| compound | space group | system | theory | remark | result | lab value |
|---|---|---|---|---|---|---|
| GdFeO3 | Pnma | - | rev-vdW-DF2 | - | computed band gap 0.51 eV | band gap = 2.18 eV (powder, UV-vis diffuse reflectance) |
| CuNpBr6 | C2 | - | r²SCAN+U+rVV10 | - | formation energy relative to the convex hull 33 meV atom⁻¹; crystallographic density Dx 5.08 g/cm3 | - |
| ordered Mg0.5Cd0.5SnP2(105) slab | I-4 | - | r²SCAN+rVV10 | may be polar | surface energy 1.02 J m-2 | - |
| MgTi5Zn6 | Immm | - | r2SCAN meta-GGA | - | bulk modulus K 104 GPa | - |
| Sr3SnTe4 | P4/mmm | - | r²SCAN+rVV10 shifted to the HSE06 gap | - | refractive index perpendicular to the c axis at 589 nm 2.14; n (E ∥ c, λ = 589 nm) 3.10 | - |
| ordered Ga0.5Al1.5O3 | P-1 | - | r²SCAN with HSE06 band edges | - | n-type Fermi-level limit below the conduction band edge 0.46 eV | - |
| DyMgSn | I4/mmm | - | r2SCAN meta-GGA | - | plasma energy 3.03 eV; Fermi-surface rms average of vF 5.16 ×10⁵ m/s; λ × ρ0 28.8 ×10⁻¹⁶ Ω m²; smallest principal plasma frequency 2.10 eV; ωp,max 3.41 eV; resistivity × MFP along the best axis 23.2 ×10⁻¹⁶ Ω m² | - |
| MgMn4Si8O22 | P-1 | - | r²SCAN+U shifted to the HSE06 gap | - | computed onset–gap separation (E_onset − E_gap) 0.08 eV; direct absorption onset at α = 10 μm⁻¹ 1.63 eV; absorption coefficient at 589 nm from direct transitions 0.00 per μm; ideal solar cell efficiency for a 0.5 μm thick absorber with direct absorption only 14.3 % | - |
| PtAg(0001) slab | P-3m1 | thickness t = 9.5 Å | r2SCAN meta-GGA | - | DOS within ~0.2 eV of EF 0.689 states/eV per atom | - |
| ZrTi4In3 | P4/mmm | - | r2SCAN meta-GGA | - | fractional change in magnetic moment per fractional change in volume 2.07; hydrostatic bulk modulus 96.5 GPa | - |
| cubic CdSe (110) with a hexagonal Ti5Si3 (10-10) overlayer | - | - | r²SCAN+rVV10 with HSE06 band edges | this method failed a lab check: a barrier's change between two metals on one substrate | Ec − EF at the interface -0.33 eV; EF − Ev at the interface 1.72 eV | - |
| TlSbH2Cl8 | P-1 | - | r²SCAN+rVV10 | - | average frequency weighted by the Tl partial VDOS 30 cm-1; average frequency weighted by the Sb partial VDOS 173 cm-1; average frequency weighted by the H partial VDOS 1120 cm-1; average frequency weighted by the Cl partial VDOS 157 cm-1 | - |